crystal & symmetry & functional & remark & result & lab value \\
\hline
Tl4Cu2Fe4O9 & Cm & DFT-r2SCAN & - & calculated minimum direct energy gap 1.74 eV & - \\
demicheleite-(I) (BiSI) & - & rev-vdW-DF2 & - & calculated minimum direct energy gap 1.89 eV & smallest direct gap = 1.63 eV (room-temperature photoluminescence peak) \\
Na2Ge3P3 & C2/m & DFT-HSE06 & - & calculated minimum direct energy gap 2.05 eV & - \\
InAlO3 & P63/mmc & DFT-HSE06 & - & calculated minimum direct energy gap 4.43 eV; density 5.82 g/cm³; energy above the convex hull of competing phases 35 meV atom⁻¹ & - \\
SiBiPo3 & R-3 & DFT-HSE06 & - & calculated minimum direct energy gap 0.19 eV & - \\
TiGeO3 & R-3 & DFT-HSE06 & - & calculated minimum direct energy gap 2.41 eV & - \\
Ba2ThMn2As4 & C2/m & DFT-HSE06 & - & calculated minimum direct energy gap 1.01 eV; density 6.10 g/cm³ & - \\
CsLuF4 & P63/mmc & DFT-HSE06 & - & calculated minimum direct energy gap 8.64 eV; density 5.89 g/cm³ & - \\
Sc(BF4)F2 & I-4 & DFT-r2SCAN & - & calculated minimum direct energy gap 6.40 eV & - \\
Tl12Sb4Te3S9 & R3 & HSE06+D3 & - & calculated minimum direct energy gap 1.26 eV; density 7.52 g/cm³; energy above the convex hull of competing phases 33 meV atom⁻¹ & - \\
LiInP2Se6 & C2 & DFT-HSE06 & - & calculated minimum direct energy gap 2.22 eV & - \\
Tl2Mn5Se6 & F222 & DFT-r2SCAN & - & calculated minimum direct energy gap 1.73 eV & - \\
Ca2IrH5 & I4mm & DFT-HSE06 & - & calculated minimum direct energy gap 1.59 eV & - \\
Ag2SeO4 & Fddd & DFT-HSE06 & - & calculated minimum direct energy gap 2.39 eV & - \\
Na2SrP4O12 & C2 & DFT-HSE06 & - & calculated minimum direct energy gap 7.09 eV; density 2.52 g/cm³; energy above the convex hull of competing phases 28 meV atom⁻¹ & - \\
LiCl3·2H2O & P2/m & DFT-HSE06 & - & calculated minimum direct energy gap 3.85 eV & - \\
PbGeF8 & C2/m & r²SCANh & - & calculated minimum direct energy gap 4.50 eV; density 5.22 g/cm³ & - \\
Ba2SnTeS2 & Cm & DFT-HSE06 & - & calculated minimum direct energy gap 1.01 eV & - \\
Nd2TiO3S2 & Immm & DFT-HSE06 & 4f levels left out & calculated minimum direct energy gap 1.57 eV & - \\
PbMgGe2O6 & P-3 & r²SCAN+rVV10 & - & calculated minimum direct energy gap 3.96 eV & - \\
Rb3(NO2)Br2 & P1 & r²SCAN+rVV10 & - & calculated minimum direct energy gap 3.20 eV & - \\
Li8GeO6 & P31m & DFT-HSE06 & - & calculated minimum direct energy gap 5.38 eV; density 2.74 g/cm³ & - \\
Cu3ScS3 & R-3 & DFT-HSE06 & - & calculated minimum direct energy gap 2.33 eV; density 4.75 g/cm³; energy above the convex hull of competing phases 8 meV atom⁻¹ & Cu3ScS3 (trigonal, P-3): band gap = 1.86 eV (thermal gap from conductivity) \\
Mg4CdS5 & C2/m & HSEsol & - & calculated minimum direct energy gap 3.16 eV; density 3.46 g/cm³; energy above the convex hull of competing phases 32 meV atom⁻¹ & - \\
Li2ZnO2 & Pna21 & DFT-HSE06 & - & calculated minimum direct energy gap 3.92 eV & - \\
Sc2Te3 & Immm & DFT-HSE06 & - & calculated minimum direct energy gap 1.33 eV & - \\
RbKO2 & P-62m & DFT-r2SCAN & - & calculated minimum direct energy gap 2.65 eV & - \\
K2MnS2 & Ibam & DFT-HSE06 & - & calculated minimum direct energy gap 3.63 eV; density 2.40 g/cm³ & - \\
alpha-Al4SiC4 & - & DFT-r2SCAN & - & calculated minimum direct energy gap 2.16 eV & smallest direct gap = 3.2 eV (hexagonal wurtzite-type Al4SiC4, phase modulated spectroscopic ellipsometry) \\
NaCaYSe3 & Imm2 & DFT-HSE06 & - & calculated minimum direct energy gap 2.91 eV & - \\
RbSnBSe3 & Cm & DFT-HSE06 & - & calculated minimum direct energy gap 2.97 eV & - \\
SrCaTi2O6 & Pmn21 & DFT-HSE06 & - & calculated minimum direct energy gap 3.83 eV & - \\